DFT results

Within DD-r2SCANH with spin-orbit coupling, ZnICl (space group Cmc2₁) is found to have a calculated E_g of 5.48 eV.
rock-salt SrSe (space group Fm-3m) (+0.75% uniaxial strain along [001]) was studied in GW (G0W0 from PBEsol), where its calculated E_g equals 3.43 eV. Experiment gives unstrained SrSe (NaCl type, Fm-3m) a band gap of 3.81 eV (single crystal, 2 K, indirect, X conduction band to Γ valence band).
Within hybrid DFT (HSE06), SnB2O3F2 (space group P31m) is found to have a calculated E_g of 5.80 eV. As measured, it has a band gap of 5.1 eV (powder, UV-vis reflectance).
Ag3Hg2Ga3Se8 (space group P2) was studied in hybrid DFT (HSE06), where its calculated E_g equals 1.51 eV.
Within DD-r2SCANH with spin-orbit coupling, K₂In₂Al₃F₁₃ (space group C2/m) is found to have a calculated E_g of 3.28 eV.
LiBaAs (space group P6̄m2) (pressurized to 1.5 GPa) was studied in HSE06@PBE, where its calculated E_g equals 1.22 eV.
Within GW (G0W0 from PBEsol), KBr (space group Fm3̄m) (at the lattice parameters of KI) is found to have a calculated E_g of 6.72 eV. Experimentally, unstrained KBr (rock salt, Fm-3m) has a band gap of 7.4 eV (mostly low-temperature values).
Within DFT (r2SCAN), BaSr (space group Pm-3m) is found to have a calculated E_g of 0.00 eV.
Within GW (G0W0 from PBEsol), zinc-blende ZnSe is found to have a calculated E_g of 2.33 eV. Experiment gives ZnSe (F-43m) a band gap of 2.67 eV (cubic, 300 K).
anti-Ruddlesden-Popper Sr4Sb2O (space group I4/mmm) was studied in G0W0 with spin-orbit coupling, where its calculated E_g equals 1.91 eV.
HfWC₂ (space group R3̄m) was studied in optB88-vdW, where its calculated E_g equals 0.00 eV.
Within PBE+D3, the (110) facet of cubic CsO₄Cl (space group F4̄3m) (slab thickness = 11.4 Å) (remark: doubtful: the cells may differ in a second way, such as a distortion that only some of them made, so their differences needn't come from the stated change) is found to have a calculated E_g of 5.03 eV.